Formula	Symmetry	Case	Functional	Remark	Result	experimental value
actinium hafnium arsenide (Ac3HfAs5)	P6_3/m	-	DFT-r2SCAN	-	net spin moment 0.00 μ_B/atom	-
ordered Cd0.5Zn0.5S	P-4m2	-1.2% biaxial strain parallel to (001)	Stillinger-Weber (force field)	-	softest optical mode frequency at q = 0 (negative if unstable) 133.4 cm^-1	-
lanthanum yttrium nickel oxide (LaYNiO4)	Cmc2_1	-	DFT-r2SCAN	-	crystal density 6.45 g/cm^3; signed distance to the hull of all other phases (positive above) 78 meV atom⁻¹; E_coh 6.39 eV per atom	-
MgInGaTe4	P3m1	-	HSEsol	-	net spin moment 0.00 μ_B/atom	-
Ti3O2F5	Immm	double counting: fixed, kelvin: 600	PBEsol+DMFT at 600 K with a fixed double counting	-	share of the density of states projected onto magnetic ions at the poorer gap edge in dynamical mean-field theory (0 if there is no gap or a wide band sets it) 0.0 %	-
gamma-AlTi	-	-	DFT-PBE	-	mean atomic volume 16.2 Å3/atom	-
BaPdTlBi intermetallic	Cmcm	-	r²SCAN+rVV10	-	signed distance to the hull of all other phases (positive above) 33 meV atom⁻¹; DOS(EF) 0.52 per eV per atom	-
mercury cadmium fluoride (HgCd2F6)	I4/mmm	-	DFT-r2SCAN	-	net spin moment 0.00 μ_B/atom	-
LiMgPdSn intermetallic	F-43m	-	r²SCAN+rVV10	-	mean atomic volume 16.7 Å3/atom	volume 16.54 Å³/atom (diffraction)
molybdenum tin sulfide (MoSn2S6)	R-3	atomically thin sheet, 2-layer-thick film	rev-vdW-DF2	doubtful: the cells may differ in a second way, such as a distortion that only some of them made, so their differences needn't come from the stated change	cleavage energy Ecl 0.26 J/m²	-
MgNi2Sn	Fm-3m	-	DFT-r2SCAN	-	crystal density 7.58 g/cm^3; signed distance to the hull of all other phases (positive above) 14 meV atom⁻¹; E_coh 3.80 eV per atom; DOS(EF) 0.48 per eV per atom	-
Ni3Si	Pm-3m	-	DFT-r2SCAN	without LO-TO splitting	highest Γ-point phonon frequency 338 cm^-1	-
BAl2N3	P-3m1	-	PET-MAD-S 1.6 (machine-learned potential)	-	mean atomic volume 7.3 Å3/atom	-
RuSe2	P42/mnm	-	r²SCAN+D3(BJ)	-	formation energy from the elements -0.22 eV per atom	RuSe2 (Pa-3): formation enthalpy -160 kJ/mol (at 298 K, from decomposition pressures)
thallium tin sulfide (Tl4SnS3)	I4cm	-	r²SCAN+rVV10	-	mean atomic volume 26.9 Å3/atom	Tl4SnS3 (P4/ncc): volume 27.26 Å³/atom (diffraction)
CuSr2O2Br	R-3m	-	DFT-HSE06	-	calculated smallest valence-to-conduction band separation at the same k-point 4.23 eV	-
GaBP2	P-4m2	on the lattice of GaBAs2	DFT (LDA)	-	calculated smallest valence-to-conduction band gap at the same k-point 0.836 eV	-
strontium tantalum oxide (SrTa2O6)	P4/mmm	-	DFT-r2SCAN	-	crystal density 7.35 g/cm^3; E_coh 7.13 eV per atom	-
Na2TeI6	R-3	-	DFT-HSE06	-	calculated smallest valence-to-conduction band separation at the same k-point 2.67 eV	-
TiC/HfO2(1.8 nm)/SiO2(0.74 nm) MOS structure whose oxygen plane contains 1 N	-	-	drift-diffusion with the PBEsol barrier (HSE06 oxide band edges)	-	Vth -0.365 V; sheet carrier concentration in the channel 16.9 10¹²/cm²	-
ordered PdIn0.25Al0.75	P2_1	-	DFT-r2SCAN	-	formation energy from the elements -0.81 eV per atom	-
TlAsTe2	P2/c	-	HSE06 with spin-orbit coupling	-	difference between the direct and fundamental band gaps (HSE06+SOC) 0.28 eV; HSE06 band gap reduction due to spin-orbit coupling 0.16 eV	-
NaCl-type SrTe	-	-	DFT-PBEsol	-	electron effective mass m* 0.33 m₀	-
tantalum carbide (TaC)	P6_3mc	(11-20) facet, 8.6 Å thick film	DFT-PBE	-	surface energy 2.18 J/m²	TaC (phase not stated): mean surface energy 1.29 J/m² (1373 K)